Task: estimate the SevenNet-0 (machine-learned potential) result for TaNbV₃ (No. 8).
Answer: lowest optical phonon at the zone centre (negative if imaginary) 94.20 cm⁻¹

Q: What does PET-OMAD-S (machine-learned potential) give for Ti3Mo2C5 (C2/m)?
A: The elastic Debye temperature is 724.2 K.

Q: What does DFT (r2SCAN) give for Ba3Ir2Ga3 (Cmcm)?
A: The width of hyperbolic range is 0.00 eV and the mean interband ε2 from 800 to 2500 nm is 32.

Q: What does r²SCAN+U give for the (110) surface of Ca2Ni3O8 (C2/m) (ending in O over O and Ca, from the bulk band edges)?
A: The surface ionization energy is 5.8 eV.

Task: estimate the DFT (r2SCAN) result for YScGe₂ (No. 38).
Answer: density of states within about 0.2 eV of the Fermi level 0.475 states/eV per atom, mean Fermi velocity 4.764 10⁵ m/s, Drude plasma energy (mean over directions) 3.825 eV and resistivity times mean free path, ρλ (mean over directions) 17.34 10⁻¹⁶ Ω m²

Q: What does DFT (r2SCAN) give for Zr₂Ni₉Sn (No. 123)?
A: The nearest neighbours (Ni–Ni) is 2.61 Å, the nearest neighbours (Ni–Sn) is 2.61 Å and the nearest neighbours (Zr–Ni) is 2.62 Å.

Measurements on unstrained NiSi2 (Fm-3m) find a resistivity of 50 μΩ cm (295 K).
Task: estimate the DFT (r2SCAN) result for CaF2-type NiSi₂ (uniaxial strain ∥ [110]: +3%, transverse dimensions constant).
Answer: phonon-limited resistivity at 300 K 11 μΩ cm

Task: estimate the r²SCAN+rVV10 result for BaSr5S6 (C2/m).
Answer: theoretical least direct gap 3.10 eV

Task: estimate the DFT (r2SCAN) result for Ca3ZnIn12 (P4/mmm).
Answer: unscreened plasma energy of free electrons 5.96 eV, least unscreened plasma energy over polarisations 4.47 eV, lowest plasmon 11.43 eV, plasmonic quality −ε1/ε2 at 633 nm 1.9, sunlight absorbed by an opaque piece 15 % and daylight through a 10 nm film 20 %

Q: What does DFT (r2SCAN) give for Th₂OsAl₃ (No. 194)?
A: The density is 10.04 g/cm³, the energy above competing phases is 28 meV/atom, the cohesive energy is 5.64 eV/atom and the states at Fermi level is 0.64 per eV per atom.

Task: estimate the DFT (r2SCAN) result for MgNiIn (Pnma).
Answer: field gradient Vzz (Mg) 2.47 ×10²¹ V/m², field gradient's asymmetry (Mg) 0.69, quadrupole coupling size (Mg) 11.9 MHz, highest NQR line (Mg) 3.32 MHz, field gradient Vzz (Ni) 2.04 ×10²¹ V/m² and field gradient's asymmetry (Ni) 0.55

Q: What does r²SCAN+rVV10 give for BaSnAs₂ (No. 122)?
A: The hole mass (in the ab plane) is 0.58 m_e and the hole mass (along c) is 0.15 m_e.

Q: What does DFT (PBEsol) give for RuNi3 (Pm-3m) (on the lattice of RuPd3)?
A: The elastic constant C12 is 35.28 GPa, the elastic constant C44 is 51.68 GPa, the largest spin moment on one atom is 1.781 μB, the Poisson's ratio (Hill average) is 0.199, the longitudinal speed of sound in a polycrystal is 3.711 km/s and the transverse speed of sound in a polycrystal is 2.274 km/s.

Q: What does DFT (r2SCAN) give for Hf₅Si₃ (No. 193)?
A: The theoretical band gap is 0.0 eV.

Task: estimate the DFT (r2SCAN) result for Nb₄GeB (No. 124) (remark: metallic, and in good metals electrons carry most of the heat).
Answer: bulk over shear modulus 1.63, longitudinal sound speed 6.75 km/s, transverse sound speed 3.92 km/s, mean sound speed 4.35 km/s, Debye temperature 521 K and minimum lattice thermal conductivity 1.3 W/(m K)

Task: estimate the DFT (r2SCAN) result for ordered Hf₀.₅Zr₀.₅C (No. 166).
Answer: reflectance (450 nm) 39 %, reflectance (550 nm) 43 %, reflectance (633 nm) 46 % and reflectance (650 nm) 46 %